DFT results

Calculations on FePt₃ [P6̄m2] with r2SCAN yield a magnetic moment of 0.96 μB per atom. As measured, FePt3 (disordered, Fm-3m) has a saturation moment per atom of 1 μB (disordered by plastic deformation, 24.9 at.% Fe).

With r2SCAN, we obtain for Au₂AsP₂ [C2/m] a magnetic moment of 0.00 μB per atom.

Calculations on FrPuF6 [R-3] with r2SCAN yield a magnetic moment of 0.38 μB per atom.

Calculations on LaCrC₂ [Amm2] (P = 2 GPa) with PBEsol+SOC yield a magnetic moment of 0.30 μB per atom.

With r2SCAN, we obtain for Mg₂Ti₃O₈ [P6₃mc] a magnetic moment of 0.00 μB per atom.

Calculations on CrPt4CuGa2 [P4/mmm] with r2SCAN yield a magnetic moment of 0.00 μB per atom.

With r2SCAN, we obtain for GaGe₃N₅ [P6₃/mmc] a magnetic moment of 0.00 μB per atom.

Calculations on 2H-CsNiF₃ (in the ferromagnetic phase) with SCAN0 yield a magnetic moment of 0.40 μB per atom. When CsNiF3 (phase not stated) is measured, the saturation moment per atom is 0.12 μB (4.2 K, not the form ordering near 2.7 K).

Calculations on TiNbPt2 [P4/mmm] with r2SCAN yield a magnetic moment of 0.17 μB per atom.

With r2SCAN, we obtain for ZrNi₂Ir [P4/mmm] a magnetic moment of 0.11 μB per atom.

Calculations on Na3Li3MnCl8 [R-3m] with r2SCAN+U yield a magnetic moment of 0.00 μB per atom.

With PBEsol, we obtain for HfFe₂ [Fd3̄m] (uudd state) a magnetic moment of 0.00 μB per atom. Experiment gives HfFe2 (Fd-3m) a saturation moment per atom of 1.12 μB (4.2 K, saturation magnetization).